DFT results

[EAM (force field)] orthorhombic PtNi5Co4 (space group Amm2, No. 38), +5.4% [100]/[001] shear strain: energy relative to the unstrained cell = 10.96 meV/atom, shear stress = 5.810 GPa
[r²SCAN] tetragonal AgNi3Sr2As4 (space group P-4m2, No. 115): mean Bader basin volume (Sr) = 17.4 Å³, mean Bader basin volume (Ni) = 14.3 Å³, mean Bader basin volume (Ag) = 18.7 Å³, mean Bader basin volume (As) = 21.6 Å³
[r²SCAN] monoclinic Zn2Au6Cu (space group C2/m, No. 12): mean Bader basin volume (Cu) = 11.5 Å³, mean Bader basin volume (Au) = 18.5 Å³, mean Bader basin volume (Zn) = 11.3 Å³
[r2SCAN+rVV10] hexagonal bismuth tellurium iodide (BiTeI) (space group P6_3mc, No. 186): nearest neighbours (Bi–Te) = 3.04 Å, nearest neighbours (Bi–I) = 3.28 Å
[an estimate of Ce³⁺'s light (PBEsol ΔSCF and a learned potential's force constants, scaled to measurement)] rhombohedral sodium lutetium sulfide (NaLuS2) (space group R-3m, No. 166): estimated energy of Ce³⁺'s 5d-4f emission = 2.34 eV
[r²SCAN] tetragonal Mn3Nb2Ti (space group P4/mmm, No. 123): theoretical band gap = 0.00 eV
[r²SCAN] tetragonal GaLiNa2I4 (space group I4/mmm, No. 139): hole mass (harmonic mean over directions) = 0.306 m_e, highest zone-centre vibration of the computed cell = 188.9 cm⁻¹
[r²SCAN] monoclinic GaIn7O12 (space group C2/c, No. 15): electron Frohlich coupling = 0.903, electron polaron binding = 64 meV, electron polaron mass = 0.24 m_e, mean longitudinal polar phonon = 70 meV
[r²SCAN] Sc2TiGaN (space group P4/mmm): unscreened plasma energy of free electrons = 2.86 eV, least unscreened plasma energy over polarisations = 2.65 eV, lowest plasmon = 15.33 eV, sunlight absorbed by an opaque piece = 52 %, daylight through a 10 nm film = 19 %, width of hyperbolic range = 0.00 eV
[r2SCAN + SOC] monoclinic ScCuSeS (space group C2/m, No. 12), holes (remark: The undoped crystal's own electrons and holes change the coefficient by 10 μV/K or more up to 10¹⁸ per cm³ at 900 K, and the second set's often at heavier doping and lower temperature too. Those values hang on the gap, and on giving electrons and holes the same relaxation time. r2SCAN usually makes a gap too narrow. HSE06 gives these bands a gap of 1.63 eV): Seebeck coefficient at 900 K (doping 1e+18 per cm³) = 511 μV/K, Seebeck coefficient at 900 K (doping 1e+19 per cm³) = 451 μV/K, Seebeck coefficient at 900 K (doping 1e+20 per cm³) = 274 μV/K, Seebeck coefficient at 900 K (doping 1e+21 per cm³) = 142 μV/K
[HSE06] tetragonal SnCd2Ti (space group P4/mmm, No. 123) (remark: without LO-TO splitting): top optical phonon = 205 cm⁻¹
[r²SCAN] rhombohedral Ni9Ti2Zr (space group R-3m, No. 166): quadrupole coupling size (Ti) = 5.94 MHz, highest NQR line (Ti) = 1.27 MHz
[r²SCAN] orthorhombic bismuth indate (BiInO3) (space group Pcca, No. 54): energy above hull = 70 meV/atom, cohesive energy = 4.14 eV/atom, density = 7.91 g/cm³, formation energy with spin-orbit coupling = -1.405 eV/atom
[r²SCAN] orthorhombic Pd2Y7Se2 (space group Imm2, No. 44): mean Bader basin volume (Y) = 20.4 Å³, mean Bader basin volume (Pd) = 37.7 Å³, mean Bader basin volume (Se) = 32.9 Å³
[r2SCAN+rVV10] monoclinic Np2LaCs3Se6 (space group C2/m, No. 12): effective density of valence states at 300 K = 4.7e+19 per cm³, distance to the next valence band of its spin = 0.00 eV, distance to the valence top of the other spin = 1.63 eV
[HSE06] monoclinic Al7BN8 (space group Cm, No. 8), nitrogen on the boron site: zero phonon line (electron capture at charge 0) = 3.12 eV, relaxation energy (electron capture at charge 0) = 2.86 eV, mean phonon energy (electron capture at charge 0) = 36 meV, lower bound on the Huang Rhys factor (electron capture at charge 0) = 78.4, classical barrier to nonradiative capture (electron capture at charge 0) = 0.01 eV
[r²SCAN] half-Heusler NiHoSb, 300 K: median free path (heat carriers) = 33 nm, median speed (heat carriers) = 2.4 km/s, median lifetime (heat carriers) = 16 ps
[r²SCAN] (110) beta-protactinium hydride surface (space group Pm-3n, No. 223), H termination above Pa: work function = 2.96 eV
[r2SCAN+rVV10] cubic Fe(110) on monoclinic BeP2(11-1): shortest distance across = 2.26 Å, interface dipole = 0.0271 eV
[r²SCAN] orthorhombic Al4IrY (space group Pmma, No. 51): field gradient Vzz (Y) = 6.12 ×10²¹ V/m², field gradient's asymmetry (Y) = 0.90
[r2SCAN+rVV10] rhombohedral Sb2TeSe2 (space group R3m, No. 160): mean Bader basin volume (Sb) = 23.5 Å³, mean Bader basin volume (Te) = 37.7 Å³, mean Bader basin volume (Se) = 30.2 Å³
[r²SCAN] orthorhombic tungsten hemiboride (W2B) (space group Fddd, No. 70): net moment = 0.00 μB per atom
[HSE06] glassy Al25Si12.5O62.5 (at.%), cobalt atom occupying an aluminum site, average over sites (remark: this method missed its lab check; a learned potential made the glass; HSE06 spreads holes too much in silica; only 2 of 6 sites gave a value): vertical level above valence band (charge 0 to +1) = -0.53 eV, vertical level below conduction band (charge 0 to +1) = 6.19 eV
[r2SCAN+rVV10] BaAu2SiSe4 (space group I222), (010) surface, ending in 2 Se over BaAu2Si, from the bulk band edges: surface ionization energy = 5.12 eV
[r2SCAN+rVV10] rhombohedral CuRhO2(10-14) on cubic AlP(110): shortest distance across = 1.74 Å
[GGA-PBEsol] Cd4Al2AsPN8 (space group Pm): bulk modulus = 162 GPa
[LDA] cubic stannic selenide (SnSe2) (space group Pa-3, No. 205) (remark: doubtful): density of states within about 0.4 eV of the Fermi level = 0.533 states/eV per atom
[r²SCAN] monoclinic digallium trisulfide (space group Cc, No. 9), 600 K: median free path (heat carriers) = 51 nm, median speed (heat carriers) = 2.5 km/s, median lifetime (heat carriers) = 16 ps
[HSE06] tetragonal Li3B5O10H2 (space group P4_12_12, No. 92): theoretical band gap = 7.88 eV
[r²SCAN] orthorhombic NbCu3Se2S2 (space group Cmm2, No. 35): energy above hull = 0.0 meV/atom, cohesive energy = 4.30 eV/atom, density = 4.85 g/cm³
[r²SCAN] (10-10) hexagonal MgCa2SiF2 surface (space group P6_3/mmc, No. 194): surface ionization energy = 2.84 eV
[r2SCAN+rVV10] (010) orthorhombic GaY2Te surface (space group Cmcm, No. 63), Te termination above Y: surface energy = 0.42 J/m²